Experiment gives AlP (F-43m) a thermal conductivity of 90 W/(m K) (zincblende, 298 K). At the Boltzmann equation in r2SCAN level, zinc-blende AlP (space group F-43m, No. 216) shows a ratio of coherence conductivity κ_c to total lattice thermal conductivity κ_L at 300 K (BTE with the r2SCAN functional) of 0.00 %, a highest-to-lowest directional ratio of lattice thermal conductivity κ_l at 300 K obtained by solving the BTE with r2SCAN force constants of 1.00, a lattice contribution to the thermal conductivity along the least conducting axis at 300 K, calculated by solving the BTE with the r²SCAN functional of 106.48 W/m·K, a ⟨Γ/ω⟩ (phonon BTE, r2SCAN, 300 K) of 0.30 %, an average lattice thermal conductivity at 300 K from the Boltzmann transport equation with r2SCAN of 106.48 W/m·K and an average lattice thermal conductivity at 300 K for a grain size of 20 nm (r2SCAN) of 14.7 W/m·K. According to Boltzmann equation in r2SCAN, ScIn(BO3)2 (space group R-3, No. 148) has a ratio of coherence conductivity κ_c to total lattice thermal conductivity κ_L at 300 K (BTE with the r2SCAN functional) of 2.08 %, a highest-to-lowest directional ratio of lattice thermal conductivity κ_l at 300 K obtained by solving the BTE with r2SCAN force constants of 1.17, a lattice contribution to the thermal conductivity along the least conducting axis at 300 K, calculated by solving the BTE with the r²SCAN functional of 12.61 W/m·K, a ⟨Γ/ω⟩ (phonon BTE, r2SCAN, 300 K) of 1.10 %, an average lattice thermal conductivity at 300 K from the Boltzmann transport equation with r2SCAN of 14.00 W/m·K and an average lattice thermal conductivity at 300 K for a grain size of 20 nm (r2SCAN) of 4.9 W/m·K. In experiments on Ca3SnO (Pm-3m), the thermal conductivity is 1.7 W/(m K) (polycrystal, doped, 290 K, four-contact measurement). At the Boltzmann equation in r2SCAN level, inverse perovskite Ca3SnO shows a ratio of coherence conductivity κ_c to total lattice thermal conductivity κ_L at 300 K (BTE with the r2SCAN functional) of 3.77 %, a highest-to-lowest directional ratio of lattice thermal conductivity κ_l at 300 K obtained by solving the BTE with r2SCAN force constants of 1.00, a lattice contribution to the thermal conductivity along the least conducting axis at 300 K, calculated by solving the BTE with the r²SCAN functional of 6.97 W/m·K, a ⟨Γ/ω⟩ (phonon BTE, r2SCAN, 300 K) of 1.46 % and an orientationally averaged κ_lat at 300 K from r2SCAN of 6.97 W/m·K. According to Boltzmann equation in r2SCAN, Cu2SiO3 (space group Cmc2_1, No. 36) has a ratio of coherence conductivity κ_c to total lattice thermal conductivity κ_L at 300 K (BTE with the r2SCAN functional) of 9.52 %, a highest-to-lowest directional ratio of lattice thermal conductivity κ_l at 300 K obtained by solving the BTE with r2SCAN force constants of 1.67, a lattice contribution to the thermal conductivity along the least conducting axis at 300 K, calculated by solving the BTE with the r²SCAN functional of 2.83 W/m·K, a mode-averaged phonon linewidth normalized by frequency at 300 K with the r2SCAN meta-GGA of 2.8 % and an average lattice thermal conductivity at 300 K from the Boltzmann transport equation with r2SCAN of 3.72 W/m·K. At the Boltzmann equation in r2SCAN level, SnNb2O6 (space group C2/c, No. 15) shows a ratio of coherence conductivity κ_c to total lattice thermal conductivity κ_L at 300 K (BTE with the r2SCAN functional) of 24.00 %, a highest-to-lowest directional ratio of lattice thermal conductivity κ_l at 300 K obtained by solving the BTE with r2SCAN force constants of 1.71, a lattice contribution to the thermal conductivity along the least conducting axis at 300 K, calculated by solving the BTE with the r²SCAN functional of 1.86 W/m·K, a ⟨Γ/ω⟩ (phonon BTE, r2SCAN, 300 K) of 4.00 % and an orientationally averaged κ_lat at 300 K from r2SCAN of 2.46 W/m·K.